r2SCAN meta-GGA predicts that Gd3Co (space group Pnma) has an electronic DOS at the Fermi energy of 0.72 per eV per atom. r2SCAN meta-GGA predicts that monazite-type calcium selenate has a frequency of the most intense IR-active phonon of 868 cm-1, an absolute infrared intensity of the most intense band of 443 km/mol, a total infrared intensity of 2749 km/mol and an ωLO,max of 953 cm-1. optB88-vdW gives C₉H₁₀N₂ (space group P2₁) (remark: doubtful: it includes the strain energy of another functional's geometry) a formation enthalpy of -0.06 eV/atom. r2SCAN+rVV10 predicts that an Al(110)/CaIn₂P₂(10-10) stack has a shortest interatomic distance across the interface of 2.43 Å and a potential step due to the interface dipole of 0.803 eV. r2SCAN+rVV10 with HSE06 band edges predicts that the point defect Co_Mo in 2H-molybdenum ditelluride has a zero-phonon line (ZPL) for hole capture at q = -1 of 0.76 eV, a Franck-Condon shift dFC for capture of a hole by a center of charge -1 of 0.03 eV, a luminescence band maximum for radiative capture of a hole by the defect with charge -1 of 0.74 eV and a luminescence band width at 300 K for capture of a hole by the defect with charge -1 of 0.09 eV. r2SCAN meta-GGA predicts that Fe2WAl (space group Fm-3m) has a computed energy gap of 0.00 eV. r2SCAN meta-GGA gives Y₃RhIn₅ (space group P-62m) a real part of the dielectric constant at a wavelength of 633 nm of 4.5 and an imaginary part of the dielectric function at 633 nm of 24. r2SCAN+rVV10 gives K₄ZrTe₄ (space group P4₂/nmc) (evaluated at temperature T = 300 K) an a-axis κph within one 100 nm crystallite of 0.42 W m⁻¹ K⁻¹, a lattice thermal conductivity along the b axis within a single 100 nm grain of 0.42 W m⁻¹ K⁻¹ and a c-axis lattice thermal conductivity of a single 100 nm grain of 0.33 W m⁻¹ K⁻¹. r2SCAN meta-GGA gives HgPbP₁₄ (space group Pnma) a b-axis hole mass mh,b of 0.90 m₀, a mh* (∥ c) of 1.1 m₀ and a hole effective mass along a of 2.5 m₀. r2SCAN meta-GGA gives B11 TiAu (space group P4/nmm) (at 300 K) (remark: metallic, and in good metals electrons carry most of the heat; the lattice part leaves out scattering by electrons, so may be too high) an electronic thermal conductivity LσT at 300 K (Wiedemann–Franz) of 46 W m⁻¹ K⁻¹, a κL of 11 W m⁻¹ K⁻¹, a lattice thermal conductivity without isotope scattering of 11 W m⁻¹ K⁻¹, a κph with boundary scattering for 100 nm grains of 6.5 W m⁻¹ K⁻¹, a thermal diffusivity due to phonons of 4.8 mm²/s, a volumetric specific heat at constant volume of 2.32 MJ/(m³ K) and a mode-heat-capacity-weighted average anharmonic linewidth as a percentage of frequency of 0.78. PBEsol+DMFT gives Fe₃Co₄Ge (space group P4/mmm) a maximum PM-phase persistent d-shell moment of 2.551 Bohr magnetons and a largest instantaneous d-shell moment m_inst of 2.767 Bohr magnetons. HSE06 hybrid DFT predicts that the Sr_Hf–La_Hf pair in m-hafnia (remark: the host may rearrange around La_Hf–Sr_Hf(0); the host may rearrange around Sr_Hf(0)) has a pair binding energy (positive means attraction) for neutral pair from neutral constituents of 0.72 eV. BEEF-vdW predicts that palladium hydride (space group Fm-3m) has a cell volume per atom of 9.0 Å^3/atom. Measurements on it find a volume of 8.52 Å³/atom (diffraction). r2SCAN meta-GGA predicts that RbNi(CN)₂Br (space group I4/mmm) has a Rb 4p orbital occupancy per atom of 6.0, a centroid of the occupied Rb 4p PDOS (E_VBM = 0) of -10.54 eV, a Ni 3d orbital occupancy per atom of 8.4, a centroid of the occupied Ni 3d PDOS (E_VBM = 0) of -2.18 eV, a C 2p orbital occupancy per atom of 2.5 and a centroid of the occupied C 2p PDOS (E_VBM = 0) of -4.64 eV. r2SCAN meta-GGA gives Fe₃Pt₅ (space group Cmmm) a C44 of 124 GPa, a C55 of 110 GPa and a C66 of 121 GPa. r2SCAN meta-GGA gives Zr6MnAu2 (space group P-62m) a μ_0M_s of 0.020 T and a spin polarization at the Fermi level of 5 %. r2SCAN meta-GGA gives Fe₁₅Rh₈B₆ (space group Fm-3m) a largest atom-resolved magnetic moment of 3.35 Bohr magnetons, a μ_0M_s of 1.63 T, an absolute value of the spin polarization at EF of 44 % and an E(lowest non-FM order) − E(FM) of 68 meV per magnetic atom. r2SCAN+rVV10 gives CsCeZnS₃ (space group Cmcm) an energy above hull (E_hull) of 0.0 meV atom⁻¹, a cohesion energy of 4.42 eV/atom and a ρ of 4.20 g/cm^3. mBEEF gives Al₆P₃AsSb₂ (space group P3m1) (-0.5% [0001] uniaxial strain) a cell volume per atom of 23.5 Å^3/atom. r2SCAN+rVV10 shifted to the HSE06 gap predicts that CaIn₂Te₄ (space group I-4) has a refractive index perpendicular to the c axis at 589 nm of 3.19 and a c-axis refractive index at 589 nm of 2.85. r2SCAN+rVV10 predicts that Tl₂InGaTe₄ (space group I-42m) has a rigidity modulus of 16 GPa and a Young's modulus E of 40 GPa. r2SCAN+rVV10 gives K₂Mn₂C₁₂O₁₂·2H₂O (space group P2₁/c) a mean atoms-in-molecules (AIM) basin volume for K of 19.9 Å3, a mean atoms-in-molecules (AIM) basin volume for Mn of 9.9 Å3, a mean atoms-in-molecules (AIM) basin volume for H of 2.3 Å3, a mean atoms-in-molecules (AIM) basin volume for C of 6.7 Å3 and a mean atoms-in-molecules (AIM) basin volume for O of 15.7 Å3. r2SCAN+U+rVV10 predicts that Mn5SnCl12 (space group C2/m) has a ρ of 3.16 g/cm^3 and an E_hull (compound itself excluded from the hull) of 27 meV atom⁻¹. HSE06 hybrid DFT predicts that Pb₂CdNSb (space group P4/mmm) has a computed energy gap of 0.00 eV. HSE06 + spin-orbit coupling gives Ge₅TeSe₄ (space group C2/m) an electron effective mass of 0.15 m₀. r2SCAN meta-GGA predicts that SrPdPt₂Ga₂ (space group P-3m1) has a real part of the dielectric constant at a wavelength of 633 nm of -2.0 and an imaginary part of the dielectric function at 633 nm of 9.3. r2SCAN meta-GGA predicts that NaZnPuO₅ (space group C2/c) has an energy above hull (E_hull) of 96 meV atom⁻¹, a cohesion energy of 4.60 eV/atom, a ρ of 6.02 g/cm^3 and a formation enthalpy with spin-orbit coupling of -2.178 eV/atom. PET-OMat-S (machine-learned potential) predicts that Cs₂SrRuO₆ (space group Fm-3m) has a min. optical phonon freq. at Γ (imag. as negative) of 79.64 cm-1. r2SCAN with HSE06 band edges predicts that NiB on BP(001) (remark: this method failed its lab check) has a barrier height ΦBn of 1.17 eV and a barrier height ΦBp of 0.78 eV. DFT (PBEsol) gives a (10-10) slab of SmCd₂ (about 9 Å thick, with lithium in place of the outermost cadmium) a nearest-neighbor distance averaged over all atoms of 3.036 Å, a thickness between the outermost atoms of 7.578 Å and a nearest-neighbour separation between a substitutional atom and the host film of 2.942 Å. HSE06 hybrid DFT predicts that CN (space group Pnnm) (remark: without LO-TO splitting) has a highest-frequency Γ mode without LO–TO splitting of 1401 cm-1. Measurements on CN (Pbca) find a highest zone-centre phonon of 2340 cm⁻¹ (20 K, Raman spectroscopy). r2SCAN meta-GGA gives Ni4Zn5Ga (space group C2/m) a C44 of 58.4 GPa, a C55 of 42.3 GPa, a C66 of 57.1 GPa, a C15 of -8.1 GPa, a C25 of -19.0 GPa and a C35 of 13.9 GPa.